Computed values

Task: estimate the r2SCAN result for B3 Re1 U1 in P6_3/mmc (remark: the magnetic order is undecided).
Answer: maximum on-site magnetic moment 0.51 Bohr magnetons, μ_0M 0.00 T, modulus of the electron spin polarization P(E_F) 0.0 % and FM stabilisation energy against the most favourable competing order 0.0 meV per magnetic atom

Q: What does r2SCAN+U+rVV10 give for NaMn2O3(OH) in P-1?
A: The maximum on-site magnetic moment is 3.30 Bohr magnetons, the μ_0M is 0.00 T and the FM stabilisation energy against the most favourable competing order is -42 meV per magnetic atom.

Task: estimate the r2SCAN result for zircon gadolinium vanadate.
Answer: maximum on-site magnetic moment 6.88 Bohr magnetons, μ_0M 0.00 T and FM stabilisation energy against the most favourable competing order -1 meV per magnetic atom

Task: estimate the r2SCAN result for EuBeSi2N4 in P-62c (remark: the magnetic order is undecided).
Answer: maximum on-site magnetic moment 6.82 Bohr magnetons, μ_0M 0.85 T and FM stabilisation energy against the most favourable competing order 0.0 meV per magnetic atom

Task: estimate the r2SCAN result for C3 Ta1 U2 in P6_3/mmc.
Answer: maximum on-site magnetic moment 1.18 Bohr magnetons, μ_0M 0.00 T, modulus of the electron spin polarization P(E_F) 0.0 % and FM stabilisation energy against the most favourable competing order -13 meV per magnetic atom

Q: What does r2SCAN+rVV10 give for F4 Na2 Ni1 in Cm (remark: the magnetic order is undecided)?
A: The maximum on-site magnetic moment is 1.71 Bohr magnetons, the μ_0M is 0.27 T and the FM stabilisation energy against the most favourable competing order is 0.0 meV per magnetic atom.

Q: What does r2SCAN+rVV10 give for Ni1 Sb2 U1 in P4/nmm?
A: The maximum on-site magnetic moment is 2.35 Bohr magnetons, the μ_0M is 0.00 T, the modulus of the electron spin polarization P(E_F) is 0.0 % and the FM stabilisation energy against the most favourable competing order is -43 meV per magnetic atom.

Q: What does r2SCAN+U give for NaMnO2 in I-42d?
A: The maximum on-site magnetic moment is 3.15 Bohr magnetons, the μ_0M is 0.00 T and the FM stabilisation energy against the most favourable competing order is -44 meV per magnetic atom.
In the lab, NaMnO2 (C2/m) shows an ordered moment of 2.92 μB (for Mn, neutron powder diffraction).

Q: What does HSE06 give for spinel mercury chromite?
A: The maximum on-site magnetic moment is 2.50 Bohr magnetons, the μ_0M is 0.86 T and the FM stabilisation energy against the most favourable competing order is 0.0 meV per magnetic atom.
When HgCr2O4 (Fd-3m) is measured, the ordered moment is 1.74 μB (for Cr, assuming a single magnetic phase, at a low temperature, by neutron diffraction, on a polycrystal).

Q: What does r2SCAN give for Li3FeF6 (lithium hexafluoroferrate) in R-3?
A: The maximum on-site magnetic moment is 4.02 Bohr magnetons, the μ_0M is 0.00 T and the FM stabilisation energy against the most favourable competing order is -1 meV per magnetic atom.

Q: What does r2SCAN give for Ga2 O6 Pt1 W1 in Cmmm?
A: The maximum on-site magnetic moment is 0.63 Bohr magnetons, the μ_0M is 0.00 T, the modulus of the electron spin polarization P(E_F) is 0.0 % and the FM stabilisation energy against the most favourable competing order is -47 meV per magnetic atom.

Task: estimate the r2SCAN result for Cr1 F6 K2 Mn1 in I4/mmm.
Answer: maximum on-site magnetic moment 4.15 Bohr magnetons, μ_0M 0.32 T and FM stabilisation energy against the most favourable competing order -18 meV per magnetic atom

Q: What does r2SCAN+U give for NiF3 (nickel trifluoride) in I4_1/a?
A: The maximum on-site magnetic moment is 0.99 Bohr magnetons, the μ_0M is 0.19 T and the FM stabilisation energy against the most favourable competing order is 18 meV per magnetic atom.

Q: What does r2SCAN give for Gd1 Pt1 Si1 in P6_3/mmc?
A: The maximum on-site magnetic moment is 7.09 Bohr magnetons, the μ_0M is 0.00 T, the modulus of the electron spin polarization P(E_F) is 0.0 % and the FM stabilisation energy against the most favourable competing order is -2 meV per magnetic atom.

Task: estimate the PBE result for In1 Ni3 in P6_3/mmc.
Answer: maximum on-site magnetic moment 0.21 Bohr magnetons, μ_0M 0.12 T, modulus of the electron spin polarization P(E_F) 69 % and FM stabilisation energy against the most favourable competing order 1 meV per magnetic atom

Q: What does r2SCAN give for Au1 O16 Pt7 in C2/m (remark: the magnetic order is undecided)?
A: The maximum on-site magnetic moment is 0.33 Bohr magnetons, the μ_0M is 0.04 T and the FM stabilisation energy against the most favourable competing order is 9 meV per magnetic atom.

Task: estimate the PBE result for Li2NiMnO4 in P1.
Answer: maximum on-site magnetic moment 2.45 Bohr magnetons, μ_0M 0.51 T and FM stabilisation energy against the most favourable competing order -33 meV per magnetic atom

Q: What does r2SCAN give for SrEuSe2 in P63mc?
A: The maximum on-site magnetic moment is 6.87 Bohr magnetons, the μ_0M is 0.67 T and the FM stabilisation energy against the most favourable competing order is 0.0 meV per magnetic atom.

Q: What does r2SCAN give for CsCl-type VMn?
A: The maximum on-site magnetic moment is 2.62 Bohr magnetons, the μ_0M is 0.09 T and the modulus of the electron spin polarization P(E_F) is 6 %.

Task: estimate the r2SCAN+U result for KFeI4 in P4/nbm.
Answer: maximum on-site magnetic moment 3.84 Bohr magnetons, μ_0M 0.00 T and FM stabilisation energy against the most favourable competing order -20 meV per magnetic atom

Q: What does PBE give for Cu2 Mn1 in Fd-3m?
A: The maximum on-site magnetic moment is 3.81 Bohr magnetons, the μ_0M is 0.00 T, the modulus of the electron spin polarization P(E_F) is 0.0 % and the FM stabilisation energy against the most favourable competing order is -238 meV per magnetic atom.

Q: What does r2SCAN give for K3NiSiO5 in Cmc21 (remark: the magnetic order is undecided)?
A: The maximum on-site magnetic moment is 0.65 Bohr magnetons, the μ_0M is 0.07 T and the FM stabilisation energy against the most favourable competing order is 0.0 meV per magnetic atom.

Q: What does r2SCAN give for Fe2 K1 Te2 in Cmmm (remark: the magnetic order is undecided)?
A: The maximum on-site magnetic moment is 3.08 Bohr magnetons and the μ_0M is 0.00 T.

Task: estimate the r2SCAN result for Mn1 Rb1 S2 in C2/c.
Answer: maximum on-site magnetic moment 3.23 Bohr magnetons, μ_0M 0.00 T and FM stabilisation energy against the most favourable competing order -173 meV per magnetic atom

Task: estimate the r2SCAN result for Au5 Mn1 Y3 in R-3 (remark: the magnetic order is undecided).
Answer: maximum on-site magnetic moment 4.21 Bohr magnetons, μ_0M 0.00 T, modulus of the electron spin polarization P(E_F) 0.0 % and FM stabilisation energy against the most favourable competing order -4 meV per magnetic atom

Task: estimate the r2SCAN result for MnSO4 in Cmcm.
Answer: maximum on-site magnetic moment 4.20 Bohr magnetons, μ_0M 0.00 T and FM stabilisation energy against the most favourable competing order -9 meV per magnetic atom
When MnSO4 (Cmcm) is measured, the ordered moment is 4.8 μB (orthorhombic, for Mn, 4.2 K).

Task: estimate the r2SCAN+rVV10 result for VO(OH) (vanadium oxyhydroxide) in P2_12_12_1.
Answer: maximum on-site magnetic moment 1.55 Bohr magnetons, μ_0M 0.72 T and FM stabilisation energy against the most favourable competing order 11 meV per magnetic atom

Q: What does r2SCAN give for Cl6 Hg1 Mn1 Rb2 in Fm-3m?
A: The maximum on-site magnetic moment is 4.34 Bohr magnetons, the μ_0M is 0.00 T and the FM stabilisation energy against the most favourable competing order is -39 meV per magnetic atom.

Q: What does r2SCAN give for CuPtO2 in Pmna?
A: The maximum on-site magnetic moment is 0.58 Bohr magnetons, the μ_0M is 0.00 T and the FM stabilisation energy against the most favourable competing order is -33 meV per magnetic atom.

Task: estimate the r2SCAN result for Al2 Co2 Ge3 Mo1 in P-1.
Answer: maximum on-site magnetic moment 0.77 Bohr magnetons, μ_0M 0.12 T, modulus of the electron spin polarization P(E_F) 19 % and FM stabilisation energy against the most favourable competing order 9 meV per magnetic atom

Q: What does r2SCAN give for CsKFe2S4 in C2?
A: The maximum on-site magnetic moment is 3.48 Bohr magnetons, the μ_0M is 0.00 T and the FM stabilisation energy against the most favourable competing order is -394 meV per magnetic atom.

Q: What does r2SCAN give for Co1 Mg1 O2 in C2/m?
A: The maximum on-site magnetic moment is 2.57 Bohr magnetons.